Q: What does DFT-HSE06 give for AgSnGeS4 in Imma?
A: The calculated band gap is 0.00 eV.

Q: What does DFT-r2SCAN give for TiPd6Au in P4/mmm?
A: The average atomic basin volume of titanium from Bader analysis is 9.6 Å3, the average atomic basin volume of palladium from Bader analysis is 15.7 Å3 and the average atomic basin volume of gold from Bader analysis is 17.3 Å3.

Q: What does DFT-r2SCAN give for tetragonal La6YAl in P4/mmm, #123?
A: The unscreened Drude plasma frequency ħω_p is 3.30 eV, the lowest plasmon energy is 9.84 eV, the plasmonic figure of merit −ε′/ε″ at 633 nm is 0.65, the α_s (opaque sample) is 29 %, the visible light transmittance of a 10 nm film is 21 % and the hyperbolic bandwidth is 0.00 eV.

Q: What does r2SCAN+rVV10 and r2SCAN give for iodargyrite (silver(I) iodide) (remark: signs depend on the cell's orientation)?
A: The piezoelectric strain coefficient d15 is -39.3 pC/N, the piezoelectric strain coefficient d31 is -11.1 pC/N and the piezoelectric strain coefficient d33 is 20.9 pC/N.

Q: What does DFT-r2SCAN give for amorphous Co60Hf19Nb16Si5 (remark: a learned potential made the glass; this method failed its lab check)?
A: The κ_ph at 300 K is 0.57 W/mK.

Task: estimate the r2SCAN+rVV10 shifted to the HSE06 gap result for LaAgGeTe3 in P21/m.
Answer: calculated excess of the optical onset over the energy gap 0.33 eV, direct absorption edge (α = 10 μm⁻¹) 2.04 eV, direct absorption coefficient at 589 nm 13 per μm and theoretical maximum power conversion efficiency of a 0.5 μm thick solar cell from direct absorption 22.3 %

Task: estimate the DFT-HSE06 result for orthorhombic KCuS in Pnma, #62.
Answer: calculated E_g (direct) 3.103 eV, shear modulus (VRH average) 6.13 GPa, polycrystalline Young's modulus (Hill) 16.44 GPa, polycrystalline Poisson's ratio ν (Hill average) 0.342, polycrystalline longitudinal sound velocity 3.219 km s⁻¹ and transverse elastic wave velocity in the polycrystal 1.578 km s⁻¹

Task: estimate the r2SCAN+U result for triclinic Ni2Mn3W(PO4)6 in P1, #1.
Answer: DOS effective mass m_d* of the conduction band 2.4 m_e, N_C (300 K) 9.3e+19 per cm³, energy separation to the next conduction band of the same spin 0.36 eV, absolute energy difference between the majority- and minority-spin conduction band edges 0.83 eV, hole effective mass m_h* 19 m_e and valence-band density-of-states effective mass 8.9 m_e

Task: estimate the DFT-r2SCAN result for tetragonal YbIr2Si2 in I4/mmm, #139.
Answer: average net Bader charge per Yb atom 1.53 e, average net Bader charge per Ir atom -1.61 e and average net Bader charge per Si atom 0.84 e

Q: What does r2SCAN+rVV10 give for tetragonal CaSbTe2F in P4/nmm, #129?
A: The bulk interlayer spacing is 15.17 Å and the min. interlayer contact length is 3.71 Å.

Task: estimate the DFT-PBEsol result for chalcopyrite zinc tin antimonide.
Answer: mean atomic volume 31.0 Å^3/atom

Task: estimate the DFT-r2SCAN result for Ga8GeO14 in Pmc21.
Answer: mean atomic volume 12.8 Å^3/atom

Q: What does DFT-r2SCAN give for YScZn2Sn2 in P63/mmc?
A: The ε_2^inter(3 eV) is 15 and the ε_2^inter(5 eV) is 9.4.

Q: What does BLYP give for ErVO4 in I41/amd?
A: The mean atomic volume is 13.7 Å^3/atom.
Experiment gives ErVO4 (I41/amd) a volume of 13.17 Å³/atom (diffraction).

Q: What does r2SCAN+U give for Ni2PdF8 in C2/m?
A: The T_MFA is 62 K and the Curie-Weiss temperature θ_CW is -57 K.

Q: What does DFT-r2SCAN give for a (010)-oriented surface of orthorhombic MnFe3B4 in Pmm2, #25 (MnFeB2-terminated, with Fe2B2 beneath)?
A: The work function is 4.45 eV.

Q: What does DFT-r2SCAN give for a (012)-oriented surface of monoclinic MnCoSi2 in P21, #4?
A: The surface formation energy is 1.92 J/m².

Q: What does DFT-r2SCAN give for Pb3SnO6 in R-3?
A: The lowest zone-center optical phonon frequency (negative if imaginary) is 65.13 cm-1.

Task: estimate the DFT-r2SCAN result for tetragonal HfCrIn5 in P4/mmm, #123.
Answer: DOS(E_F) 0.35 per eV per atom

Q: What does DFT-HSE06 give for a Ni interstitial defect (Ni_i) in In40O60 glass (site-averaged) (remark: this method missed its lab check; a learned potential made the glass; often inside a band)?
A: The ε_vert(+2→+3) − E_VBM is -0.42 eV and the vertical (Franck–Condon) +2 → +3 transition level below the CBM is 2.54 eV.

Q: What does r2SCAN+rVV10 shifted to the HSE06 gap give for rhombohedral PbMgIn2Br6 in R3, #146?
A: The ordinary refractive index at 589 nm is 2.27 and the refractive index along the c axis at 589 nm is 2.20.

Q: What does DFT-HSE06 give for trigonal LiGeBiSe3 in P3m1, #156?
A: The density ρ is 6.109 g cm⁻³, the mean nearest-neighbor separation is 2.789 Å, the unit-cell edge length a is 4.049 Å, the lattice constant c is 10.06 Å and the average distance from the Se site to its 6 nearest neighbors is 2.882 Å.

Q: What does r2SCAN with HSE06 band edges give for a missing Ge atom (VGe) in monoclinic Al4GeO8 in C2/m, #12 (remark: further charges may be stable)?
A: The ZPL (e⁻ capture at q = -1) is 3.66 eV, the reorganization energy for electron capture by the q = -1 defect is 0.64 eV, the mean energy of the phonons coupled to electron capture by a center of charge -1 is 80 meV, the lower bound to the Huang-Rhys S factor for electron capture at a centre in charge state -1 is 8.0, the classical ΔE_b for nonradiative electron capture at charge -1 is 3.59 eV and the PL peak position for radiative electron capture by the -1 charge state is 3.03 eV.

Task: estimate the DD-r2SCANH result for orthorhombic Ba4AsCl5 in Immm, #71.
Answer: calculated E_g (direct) 3.118 eV

Q: What does r2SCAN+rVV10 give for monoclinic C6H8N2O2S2 in P21/c, #14?
A: The mean atomic volume is 9.9 Å^3/atom.
In the lab, it shows a volume of 10.59 Å³/atom (298 K, diffraction).

Q: What does r2SCAN+rVV10 give for monoclinic SrY4Se5 in C2/m, #12?
A: The average atomic basin volume of strontium from Bader analysis is 18.0 Å3, the average atomic basin volume of yttrium from Bader analysis is 16.4 Å3 and the average atomic basin volume of selenium from Bader analysis is 32.7 Å3.

Task: estimate the full matrix elements in PBEsol, on HSE06's bands result for MoSe2 in P63/mmc (carriers: holes).
Answer: hole mobility μ_h (full matrix elements) 300 cm²/Vs

Q: What does r2SCAN+rVV10 give for monoclinic Rb3Ac2USe6 in C2/m, #12?
A: The hole effective mass at 2° from the a axis is 24 m_e and the hole eff. mass (b direction) is 24 m_e.

Q: What does DFT-r2SCAN give for a (031)-oriented surface of orthorhombic AuV2S4 in Imm2, #44 (V-terminated, with S and S beneath)?
A: The work function is 5.51 eV.

Q: What does r2SCAN+rVV10 give for ZnIn2Se4(100) (I-4) covered by MoSi2(001) (I4/mmm) (remark: this method failed a lab check: work of separation)?
A: The W_sep is 0.78 J/m².

Q: What does DFT-r2SCAN give for ScTaCoRu in F-43m?
A: The average atomic basin volume of scandium from Bader analysis is 9.5 Å3, the average atomic basin volume of tantalum from Bader analysis is 15.4 Å3, the average atomic basin volume of cobalt from Bader analysis is 15.4 Å3 and the average atomic basin volume of ruthenium from Bader analysis is 21.4 Å3.

Q: What does r2SCAN+rVV10 give for a random solid solution of GeSe1−xTex (x = 0.125) in Pnma, #62?
A: The mean atomic volume is 24.3 Å^3/atom.